Calculated properties

DFT-r2SCAN gives Ni3Co (space group R-3m) an energy of formation of 0.0 eV/atom.
PET-OMat-S (machine-learned potential) gives Cd6SeTe5 (space group P-4m2) a shear modulus (Hill average) of 13.79 GPa, a Young's modulus (Hill average) of 36.63 GPa, an elastic constant C11 of 57.59 GPa, an elastic constant C12 of 18.81 GPa, an elastic constant C13 of 30.08 GPa and an elastic constant C33 of 46.64 GPa.
r2SCAN+rVV10 gives HfTlS2Cl (space group P2_1/m) an electrons per atom (filled shells, Tl 6s) of 1.9, a band centre from the valence band top (filled shells, Tl 6s) of -3.92 eV, an electrons per atom (filled shells, Tl 6p) of 0.8, an electrons per atom (filled shells, Hf 5d) of 2.5, an electrons per atom (filled shells, S 3p) of 4.6 and a band centre from the valence band top (filled shells, S 3p) of -2.36 eV.
r2SCAN+rVV10 gives Al2BaBr8 (space group P2/c) an energy of formation of -1.6 eV/atom.
DFT-r2SCAN predicts that Ca2BN2 (space group I4/mmm) has a mean Bader basin volume (Ca) of 15.3 Å³, a mean Bader basin volume (B) of 5.6 Å³ and a mean Bader basin volume (N) of 25.1 Å³.
DFT-r2SCAN gives TaRbSCl4 (space group C2) ((010) in-plane biaxial strain of +2%) a lowest optical phonon at the zone centre (negative if imaginary) of 36.97 cm⁻¹, a mean electronic relative permittivity of 3.191 and a long-wavelength refractive index (mean over directions) of 1.786.
r2SCAN+rVV10 with HSE06 band edges gives rhombohedral RbErO2(10-11) deposited on tetragonal AgAlSe2(110), fit 2 (remark: 4f levels left out) a valence offset (film less substrate) of -0.762 eV and a conduction offset (film less substrate) of 2.01 eV.
DFT-r2SCAN gives InTaO4 (space group Cmmm) (remark: doubtful) a mean lattice thermal conductivity at 300 K of 11.11 W/(m K) and a mean lattice thermal conductivity at 300 K with a single isotope of each element of 11.12 W/(m K).
DFT-r2SCAN gives a (11-20)-oriented surface of FeScGe (space group P-62m) a surface energy of 1.6 J/m2.
r2SCAN+rVV10 gives La3Rb4SbS8 (space group R-3m) a distance to the next valence band of 0.67 eV.
DFT-r2SCAN predicts that LaIr2Si2 (space group P4/nmm) has a states at Fermi level with spin-orbit coupling of 0.47 per eV per atom and a cohesive energy with spin-orbit coupling of 6.28 eV/atom.
r2SCAN+U predicts that CeBa2SbO6 (space group C2/m) has an other spins edge below the valence band top of 3.11 eV and an other spins edge above the conduction band bottom of 0.03 eV.
DFT-r2SCAN predicts that In5La6Ca (space group Immm) has an elastic constant (C11) of 81.7 GPa, an elastic constant (C12) of 43.4 GPa, an elastic constant (C13) of 17.2 GPa, an elastic constant (C22) of 47.1 GPa, an elastic constant (C23) of 39.5 GPa and an elastic constant (C33) of 75.7 GPa.
When unstrained MnTe (P63/mmc) is measured, the volume is 25.20 Å³/atom (diffraction). DFT-r2SCAN predicts that MnTe (space group Cmc21) (+2.4% biaxial strain in the (100) plane) has a volume of 32 Å³/atom.
r2SCAN+rVV10 with HSE06 band edges predicts that fluorine replacing selenium in TeSe5 (space group C2) (Wyckoff position 4c at (0.11, 0.62, 0.82), growth conditions giving the defect its lowest formation energy) has a formation energy with Fermi level at valence band top (charge +1) of 0.95 eV, a formation energy with Fermi level at valence band top (charge 0) of 1.27 eV and a formation energy with Fermi level at valence band top (charge -1) of 2.08 eV.
r2SCAN+rVV10 gives V4FeNi3Te8 (space group Pm) a calculated band gap of 0.0 eV.